crystal, symmetry, case, lab value, theory, result
K1 O6 Si2 V1, "C2/c, no. 15", -, -, r²SCAN+U, formation energy -2.84 eV/atom
Ag1 Al4 Ca2 Cu3, "P-4m2, no. 115", -, -, r2SCAN meta-GGA, unscreened plasma energy of free electrons 5.98 eV; least unscreened plasma energy over polarisations 4.54 eV; lowest plasmon 12.49 eV; plasmonic quality −ε1/ε2 at 633 nm 1.1; sunlight absorbed by an opaque piece 24 %; daylight through a 10 nm film 37 %
Mg5 Y6 Zn1, "Cmmm, no. 65", "(100) facet, Mg5 Y6 Zn1-terminated, with Mg5 Y6 Zn1 beneath", -, r2SCAN meta-GGA, surface energy 1.03 J/m2
TlCuSe2, I-42d, -, -, HSE06 hybrid DFT, computed band gap with spin-orbit coupling 0.00 eV
Hf1 Ni1 Rh2, "P4/mmm, no. 123", -, -, GAM, computed band gap 0.00 eV
C7H7N3O, "P2_1/c, no. 14", -, -, r²SCAN+rVV10, "electrons per atom (filled shells, C 2p) 2.8; band centre from the valence band top (filled shells, C 2p) -4.79 eV; electrons per atom (filled shells, H 1s) 0.6; band centre from the valence band top (filled shells, H 1s) -5.55 eV; electrons per atom (filled shells, O 2p) 4.7; band centre from the valence band top (filled shells, O 2p) -3.47 eV"
B2 O6 Pd1 Sn1, "P-1, no. 2", -, -, r2SCAN meta-GGA, energy above hull 86 meV/atom; cohesive energy 5.55 eV/atom; density 5.41 g/cm³; formation energy with spin-orbit coupling -1.869 eV/atom
NbCl4, C2/m, "(100) surface, ending in Cl over Cl and 2 Cl, from the bulk band edges", -, HSE06 hybrid DFT, surface electron affinity 5.08 eV
Ho3 Os1, "Pnma, no. 62", -, -, r2SCAN meta-GGA, plasma frequency 2.07 eV; rms Fermi velocity 2.59 ×10⁵ m/s; resistivity times mean free path 32.3 ×10⁻¹⁶ Ω m²; lowest plasma frequency 2.04 eV; highest plasma frequency 2.09 eV; resistivity times mean free path along best axis 30.3 ×10⁻¹⁶ Ω m²
As1 P2 Rb2, "Fmmm, no. 69", "neutral V(As), 30 atoms per supercell", -, HSE06 hybrid DFT, computed widest gap near the Fermi level 0.542 eV; computed gap between filled and empty levels 0.542 eV; net spin moment of the cell 1 μB; largest spin moment on one atom 0.142 μB
MgRh6Sb4, P-6m2, -, -, r2SCAN meta-GGA, mean Bader charge (Mg) 1.62 e; mean Bader charge (Rh) -0.49 e; mean Bader charge (Sb) 0.34 e
Br1 Cl1 Cu1 Li4 P1, "Imm2, no. 44", -, -, rev-vdW-DF2, volume 21.0 Å³/atom
Cs4 O5 Rh1, "I4, no. 79", -, -, HSE06 hybrid DFT, computed band gap 2.12 eV
Fe2 Ge1 Mn1, "F-43m, no. 216", -, "Fe2 Ge1 Mn1 (alloy, P63/mmc): saturation moment per atom 1.275 μB (10 K, SQUID magnetometry up to 5 T)", r2SCAN meta-GGA, net magnetic moment 2.13 μB/atom
Co1 Pa1 Se3 Tl1, "Cmcm, no. 63", -, -, r²SCAN+rVV10, magnetisation 0.077 T; spin polarisation at Fermi level -100 %
Ca1 Zn3, "R-3m, no. 166", -, -, r2SCAN meta-GGA, width of hyperbolic range 0.00 eV; mean interband ε2 from 800 to 2500 nm 49